{"formula": "Nb2Mg2O7", "sg": "P-1", "xc": "DFT (r2SCAN)", "high-frequency relative permittivity": 3.74, "ionic dielectric constant ε_ion": 9.75, "real part of the refractive index": 1.93, "double refraction": 0.134, "reflectance R (hν < E_g)": 0.101, "electronic polarizability α_e [Å³ per formula unit]": 15.9}
{"formula": "Re2PbO8", "sg": "P31m", "xc": "hybrid DFT (HSE06)", "high-frequency relative permittivity": 3.51, "real part of the refractive index": 1.87, "double refraction": 0.096, "reflectance R (hν < E_g)": 0.092, "electronic polarizability α_e [Å³ per formula unit]": 18.9}
{"formula": "Gd3CuGeS7", "sg": "P63", "xc": "r2SCAN and HSE06", "high-frequency relative permittivity": 6.70, "ionic dielectric constant ε_ion": 8.73, "real part of the refractive index": 2.59, "double refraction": 0.037, "reflectance R (hν < E_g)": 0.196, "electronic polarizability α_e [Å³ per formula unit]": 39.1}
{"formula": "ZnN2O6", "sg": "R-3", "xc": "hybrid DFT (HSE06)", "high-frequency relative permittivity": 2.65, "real part of the refractive index": 1.63, "double refraction": 0.028, "reflectance R (hν < E_g)": 0.057, "electronic polarizability α_e [Å³ per formula unit]": 8.60}
{"formula": "GaZn2PN4", "sg": "I-4", "xc": "hybrid DFT (HSE06)", "high-frequency relative permittivity": 4.85, "real part of the refractive index": 2.20, "double refraction": 0.009, "reflectance R (hν < E_g)": 0.141, "electronic polarizability α_e [Å³ per formula unit]": 11.4}
{"formula": "SbSe2", "sg": "C2/m", "xc": "hybrid DFT (HSE06)", "high-frequency relative permittivity": 11.4, "real part of the refractive index": 3.38, "double refraction": 1.089, "reflectance R (hν < E_g)": 0.295, "electronic polarizability α_e [Å³ per formula unit]": 15.8}
{"formula": "CrThS3", "sg": "Pnma", "xc": "r2SCAN and HSE06", "high-frequency relative permittivity": 7.96, "ionic dielectric constant ε_ion": 12.9, "real part of the refractive index": 2.82, "double refraction": 0.165, "reflectance R (hν < E_g)": 0.227, "electronic polarizability α_e [Å³ per formula unit]": 17.4}
{"formula": "TaTeO5", "sg": "P1", "xc": "DFT (r2SCAN)", "high-frequency relative permittivity": 5.14, "ionic dielectric constant ε_ion": 26.1, "real part of the refractive index": 2.27, "double refraction": 0.246, "reflectance R (hν < E_g)": 0.151, "electronic polarizability α_e [Å³ per formula unit]": 12.0}
{"formula": "ZnTa2O6", "sg": "P42/mnm", "xc": "DFT (r2SCAN)", "high-frequency relative permittivity": 5.10, "ionic dielectric constant ε_ion": 34.2, "real part of the refractive index": 2.26, "double refraction": 0.079, "reflectance R (hν < E_g)": 0.149, "electronic polarizability α_e [Å³ per formula unit]": 14.2}
{"formula": "MnMgSiO5", "sg": "P-1", "xc": "hybrid DFT (HSE06)", "high-frequency relative permittivity": 4.48, "real part of the refractive index": 2.12, "double refraction": 0.246, "reflectance R (hν < E_g)": 0.128, "electronic polarizability α_e [Å³ per formula unit]": 10.1}
{"formula": "Ir2Na3O6", "sg": "R-3", "xc": "r2SCAN shifted to the HSE06 gap", "high-frequency relative permittivity": 12.8, "long-wavelength Δn": 3.206, "Δn(589 nm)": 0.660, "E_onset (direct absorption, α = 1/μm) [eV]": 1.07, "calculated blueshift of the absorption onset from the bandgap [eV]": 0.14}
{"formula": "Cs2SiS3", "sg": "C2/m", "xc": "hybrid DFT (HSE06)", "high-frequency relative permittivity": 3.31, "real part of the refractive index": 1.82, "double refraction": 0.121, "reflectance R (hν < E_g)": 0.084, "electronic polarizability α_e [Å³ per formula unit]": 20.2}
{"formula": "ScCuCaSeS2", "sg": "Cmcm", "xc": "DFT (r2SCAN)", "high-frequency relative permittivity": 7.32, "ionic dielectric constant ε_ion": 12.4, "real part of the refractive index": 2.71, "double refraction": 0.333, "reflectance R (hν < E_g)": 0.212, "electronic polarizability α_e [Å³ per formula unit]": 19.6}
{"formula": "scheelite-type ZnCaF4", "xc": "DFT (r2SCAN)", "high-frequency relative permittivity": 2.27, "ionic dielectric constant ε_ion": 10.0, "real part of the refractive index": 1.51, "double refraction": 0.009, "reflectance R (hν < E_g)": 0.041, "electronic polarizability α_e [Å³ per formula unit]": 5.40, "measured": "refractive index = 1.455 (at 589 nm, least principal value)"}
{"formula": "α-CsCl", "case": "at the r2SCAN+rVV10 geometry", "xc": "r2SCAN+rVV10 with independent particles and HSE06's gap", "high-frequency relative permittivity": 2.84, "measured": "electronic permittivity = 2.6"}
{"formula": "WCaSrBaO6", "sg": "Cm", "xc": "hybrid DFT (HSE06)", "high-frequency relative permittivity": 3.88, "real part of the refractive index": 1.97, "double refraction": 0.005, "reflectance R (hν < E_g)": 0.107, "electronic polarizability α_e [Å³ per formula unit]": 16.8}